First-principles data

PBEsol gives the (100) surface of In2Ga2S5Se [C2] (9.3 Å film) (remark: doubtful: the cells may differ in a second way, such as a distortion that only some of them made, so their differences needn't come from the stated change) a calculated smallest direct gap of 1.495 eV.
As measured, bulk CaZnOS (hexagonal, P63mc) has a band gap of 3.7 eV. HSEsol predicts that the (11-20) surface plane of CaZnOS [No. 186] (3.7 Å thin film) has a calculated smallest direct gap of 4.279 eV.
r²SCAN50 predicts that In3Al2PSb4 [C2] (-1.5% biaxial strain in the (001) plane) has a calculated smallest direct gap of 3.259 eV.
rev-vdW-DF2 gives Ge2S3H2 [No. 148] (biaxial ε∥ = -1.5%, (0001) plane) a calculated smallest direct gap of 2.163 eV.
Experimentally, Mg2Si (Fm-3m) has a smallest direct gap of 2.17 eV (roughly, at 77 K, by reflectivity). HSE12s predicts that antifluorite Mg2Si has a calculated smallest direct gap of 2.552 eV.
HSE06@PBE predicts that ZnAl2SnN4 [No. 6] ((001) plane strained biaxially by +2%, remaining dimensions unchanged) has a calculated smallest direct gap of 2.021 eV.
EV93 gives NaGaIn2Cl6 [R-3] a calculated smallest direct gap of 3.200 eV.
As measured, Cu2CdSnSe4 (I-42m) has a band gap of 0.9 eV. HSE06 predicts that stannite Cu2CdSnSe4 has a calculated smallest direct gap of 0.632 eV.